DFT results

When PdAsP (space group C2) is calculated with QSGW, the minimum direct band gap (QSGW) is 1.15 eV.

When BaHfN₂ (space group P4/nmm) is calculated with QSGW, the minimum direct band gap (QSGW) is 3.19 eV. Measurements on it find a smallest direct gap of 2.18 eV (298 K, diffuse reflectance).